* BaMg₂As₂O₈ in R3̄: HSE06 calculated smallest direct gap 5.748 eV
* Ba₃SrZn₃Cl₁₄ in P31m: HSE12s calculated smallest direct gap 5.689 eV
* Cd4SSe3 in Cm: revM11 calculated smallest direct gap 6.002 eV
* BaBe₂N₂ in I4/mcm: MN12-SX calculated smallest direct gap 2.165 eV
* In₃Ga₂PSb₄(100) surface in Imm2, 6.6 Å slab: HSE06 calculated smallest direct gap 0.777 eV
* HgCl2 in Fm-3m: r²SCAN+D3(BJ) calculated smallest direct gap 1.414 eV [observed: HgCl2 (Pnma): optical gap = 4.45 eV (300 K, optical absorption edge)]
* Ca₃SbBrCl₂ in P4/mmm: revTPSS calculated smallest direct gap 1.817 eV
* C₂N₂S in Pbca, biaxially strained by +3% in the (100) plane, cell otherwise fixed: RS-DDH calculated smallest direct gap 6.863 eV
* Sr₂UZnO₆ in Fm3̄m: PBEsol0 calculated smallest direct gap 4.365 eV
* boron monoselenide (BSe) in P3̄m1: r²SCAN+D3(BJ) calculated smallest direct gap 3.302 eV
* dimagnesium silicate (Mg₂SiO₄) in P3̄m1, uniaxial ε_[11̄00] = +2.4%, ε_⊥ = 0: r2SCAN calculated smallest direct gap 5.464 eV [observed: unstrained Mg2SiO4 (forsterite, olivine, Pnma): band gap = 8.8 eV (approximate)]
* CsHO in Cmc2₁, -1.5% (001) biaxial strain: HSE06 calculated smallest direct gap 5.373 eV, energy relative to the unstrained cell 0.790 meV/atom, mean in-plane stress, positive in tension -0.381 GPa
* Cs₂Ge₃Te₅(010) surface in C2/m, 4.3 Å slab: HISS calculated smallest direct gap 1.160 eV
* ZnAs2 in Pna21, on the lattice of ZnP2: SCAN+rVV10 calculated smallest direct gap 1.724 eV [observed: unstrained ZnAs2 (P21/c): band gap = 0.92 eV]
* C3H2F6O4S2 in P21, at 2 GPa: rVV10 calculated smallest direct gap 5.231 eV
* GaAl2N3 in P3m1, -1% biaxial strain in the (0001) plane: DD-r²SCANH calculated smallest direct gap 5.113 eV [observed: GaAl2N3 (alloy, P63mc): band gap = 4.87 eV (film, optical transmittance and reflectance)]
* rutile magnesium difluoride in P4₂/mnm, +2% (110) biaxial strain: GW (G0W0@PBEsol) calculated smallest direct gap 11.18 eV [observed: unstrained MgF2 (P42/mnm): band gap = 12.4 eV (reflectance)]
* Mg₅SSe₄ in Immm: PBEsol calculated smallest direct gap 1.792 eV
* antiferrodistortive strontium titanium oxide: WC calculated smallest direct gap 1.963 eV [observed: band gap = 3.26 eV (perovskite, single crystal, 3 K, optical absorption)]
* YLuInF₇ in Amm2: r²SCAN+rVV10 calculated smallest direct gap 4.713 eV
* Cu2Ga4S6IBr in P1, at 1.5 GPa: HSE06 calculated smallest direct gap 2.318 eV
* Rb2KTeH in P4/mmm, +1% uniaxial strain along [100]: HSE06 calculated smallest direct gap 3.428 eV
* CBrN in Pmmn, biaxially strained by +1.6% in the (010) plane, cell otherwise fixed: HSE06+D3 calculated smallest direct gap 6.520 eV, energy relative to the unstrained cell 0.792 meV/atom, mean in-plane stress, positive in tension 0.492 GPa
* Lu₂Tl₂SSe₃ in P3m1: ωB97X calculated smallest direct gap 6.991 eV